Calculated properties

In the lab, Ga2AlN3 (alloy, P63mc) shows a band gap of 4.09 eV (film, photoluminescence peak). Within LDA, Ga2AlN3 in P3m1 (+2% biaxial strain in the (0001) plane, other dimensions held) is found to have a calculated VBM–CBM gap of 2.1 eV.